Calculated properties

Crystal  Symmetry  Case  Theory  Remark  Result  measured
Ba₂HfS₄(101) with a hexagonal BN(0001) overlayer  -  -  r2SCAN+rVV10  -  work of separation 0.37 J/m2; shortest interfacial contact distance 2.99 Å; interfacial dipole energy 0.04 eV  -
Cs₂Pt₃S₄  Fmmm  -  r2SCAN+rVV10  -  volume per atom 26.2 A^3/atom  volume 26.22 Å³/atom (diffraction)
TaMoAs2  P-3m1  (10-10) surface, 8.6 Å film  r2SCAN+SOC  -  surface energy γ 1.49 J/m2  -
C₄HfNZr₄  I4/mmm  -  r²SCAN  -  computed bandgap 0.00 eV  -
ZnSnPAs  I212121  -  GGA-PBEsol  -  ΔEf -0.17 eV/atom  -
As₂CaNi₅  Immm  -  r²SCAN  -  Fermi-level density of states 0.65 per eV per atom  -
CrLiO₁₄P₄V  P1  -  r2SCAN+U  -  electron effective mass mn* (density of states) 6.5 mₑ; effective density of states in the conduction band at 300 K 4.2e+20 per cm³; energy difference from the first conduction band to the next with the same spin 0.14 eV; opposite-spin CB edge relative to the overall CB minimum 0.88 eV; valence-band hole effective mass 6.9 mₑ; valence band DOS mass 6.8 mₑ  -
Al₆MgO₁₀  Cm  -  r²SCAN  -  electron effective mass along the b axis 0.43 mₑ; electron effective mass along a 0.44 mₑ  -
wurtzite zinc oxide  -  C hopping between interstitial positions, +2 charge state  RPA+ on HSE06's orbitals  this method missed its lab check  E_mig (within the (0 0 1) plane) 1.03 eV  -
monoclinic barium carbonate  P2₁/m  -  HSE06+BSE  -  binding energy of the lowest Q = 0 exciton 2.323 eV; 589 nm refractive index with excitonic contributions included 1.748  BaCO3 (Pnma): refractive index 1.6 (pigment)
BCl₂KO₃Zn₂  R32  S on the Cl site, under the most favorable growth conditions for the defect  r2SCAN with HSE06 band edges  -  E_form at the VBM (q = 0) 2.05 eV; E_form at the VBM (q = -1) 4.98 eV  -
AgCdRbS₂  Cmme  -  r2SCAN+rVV10  -  energy separation between the two highest valence bands 0.36 eV  -
Ca₆SSe₅(131) surface  C2/m  top layer Ca6SSe5, then Ca6SSe5  r2SCAN+rVV10  -  directionally averaged tensile surface stress 1.0 N/m  -
Pd₃Rb₂S₄  Fmmm  electrons in the conduction band  r2SCAN + SOC  The undoped crystal's own electrons and holes change the coefficient by 10 μV/K or more up to 10¹⁸ per cm³ at 900 K, and the second set's often at heavier doping and lower temperature too. Those values hang on the gap, and on giving electrons and holes the same relaxation time. r2SCAN usually makes a gap too narrow. HSE06 gives these bands a gap of 2.20 eV  peak τ-scaled power factor σS²/τ at 300 K 20 ×10¹⁰ W/(m K² s); peak τ-scaled power factor σS²/τ at 600 K 36 ×10¹⁰ W/(m K² s); peak τ-scaled power factor σS²/τ at 900 K 39 ×10¹⁰ W/(m K² s)  -
lutetium pyrosilicate (Lu₂Si₂O₇)  C2/m  -  r²SCAN  -  per-atom electron population of the occupied O(2p) states 5.1; mean energy of the filled oxygen 2p states measured from the valence band edge -2.40 eV  -
trirutile-type lithium hexafluorogermanate  -  Tm on the Li site, under the most favorable growth conditions for the defect  r2SCAN with HSE06 band edges  -  E_form at the VBM (q = +2) -7.36 eV; E_form at the VBM (q = +1) -1.36 eV; E_form at the VBM (q = 0) 3.96 eV; E_form at the VBM (q = -1) 11.27 eV; E_form at the VBM (q = -2) 18.22 eV  -
Ca₃OSi  Imma  interstitial Ca, under the most favorable growth conditions for the defect  r2SCAN with HSE06 band edges  further charges may be stable  E_form at the VBM (q = +2) 3.79 eV; E_form at the VBM (q = +1) 4.37 eV; E_form at the VBM (q = 0) 4.96 eV  -
Ge₃Ta₅  I4/mcm  -  r²SCAN  -  second-order elastic constant C11 401 GPa; second-order elastic constant C12 144 GPa; second-order elastic constant C13 117 GPa; second-order elastic constant C33 345 GPa; second-order elastic constant C44 85.1 GPa; second-order elastic constant C66 124 GPa  -
AlGd₃MgS₇  P6₃  -  r²SCAN  -  volume per atom 21.3 A^3/atom  -
AuBaGa₂Ge  I-4m2  -  r²SCAN  -  DOS(EF) (with SOC) 0.37 per eV per atom  -
HfZrTiNb  P4mm  -  r²SCAN  metallic, and in good metals electrons carry most of the heat  Pugh ratio (K/G) 2.95; longitudinal sound velocity 4.40 km s⁻¹; shear-wave speed cs 2.13 km s⁻¹; average acoustic velocity 2.39 km s⁻¹; θD 261 K; κ_min 0.65 W m⁻¹ K⁻¹  -
AgBiCl₂S  Cmcm  -  r²SCAN  -  shear modulus 16.9 GPa; E 44.7 GPa; Poisson's coefficient ν 0.32; density 5.73 g/cm³; B 39.1 GPa; universal anisotropy factor AU 0.68  -
ZrMnSb2  P-3m1  -  r²SCAN  -  second-order elastic constant C11 107 GPa; second-order elastic constant C12 43.8 GPa; second-order elastic constant C13 49.7 GPa; second-order elastic constant C33 124 GPa; second-order elastic constant C44 71.4 GPa; second-order elastic constant C14 -2.6 GPa  -
Ag2MgO4  I41/a  holes  r2SCAN + SOC  The undoped crystal's own electrons and holes change the coefficient by 10 μV/K or more up to 10¹⁸ per cm³ at 900 K, and the second set's often at heavier doping and lower temperature too. Those values hang on the gap, and on giving electrons and holes the same relaxation time. r2SCAN usually makes a gap too narrow; The holes are so heavy that they may hop rather than move in bands, which the calculation assumes  peak τ-scaled power factor σS²/τ at 300 K 18 ×10¹⁰ W/(m K² s); peak τ-scaled power factor σS²/τ at 600 K 23 ×10¹⁰ W/(m K² s); peak τ-scaled power factor σS²/τ at 900 K 25 ×10¹⁰ W/(m K² s)  -